First-principles data

r²SCAN+rVV10 run on MgInGaSe4 (space group I-4) finished: elastic tensor component C16 = 2.6 GPa
r²SCAN run on NbMnRuGe (space group F-43m) finished: volume-normalized absorption cross section of a small nanosphere in water (400–700 nm) = 5.2 μm²/μm³, volume-normalized absorption cross section of a small nanosphere in water (700–1350 nm) = 0.67 μm²/μm³
PET-OMAD-S (machine-learned potential) run on BiGaF6 (space group R-3), +0.5% biaxial strain in the (11-20) plane finished: wavenumber of the lowest-lying optical phonon at the Brillouin zone centre (negative if imaginary) = 92.23 cm^-1
DD-r²SCANH run on zircon-type lutetium orthovanadate (space group I41/amd) finished: calculated largest spacing between adjacent energy levels near the Fermi level = 5.606 eV, calculated occupied-unoccupied gap = 5.606 eV [measured: band gap = 3.87 eV (luminescence excitation spectra)]
SOGGA11 run on CrB4 (chromium tetraboride) (space group Immm) finished: atomic volume = 7.6 Å^3/atom [measured: volume = 7.48 Å³/atom (293 K, diffraction)]
PET-MAD-S 1.6 (machine-learned potential) run on Zn4SeS2Te (space group I-4), +2% biaxial strain in the (100) plane finished: strain energy = 4.642 meV/atom, average in-plane normal stress (+ tensile, − compressive) = 1.575 GPa
r²SCAN run on Li4FeW2SbO12 (space group P1), 121Sb Mössbauer parameters finished: δ(Sb) relative to InSb = 8.60 mm/s, quadrupolar coupling constant at the Sb nucleus = 1.23 mm/s, antimony electric field gradient (Vzz) = -2.80 ×10²¹ V/m², Sb quadrupolar asymmetry parameter ηQ = 0.36
r²SCAN+rVV10 and r²SCAN run on Cs4Sb2O5 (space group Cm) finished: position of the strongest Raman peak = 705 cm^-1, area percentage of the strongest Raman peak = 22, Raman scattering efficiency of the most intense mode = 95 ×10⁻⁹ per cm per sr, total Raman scattering efficiency = 430 ×10⁻⁹ per cm per sr, isotropic average of the electronic dielectric tensor = 3.22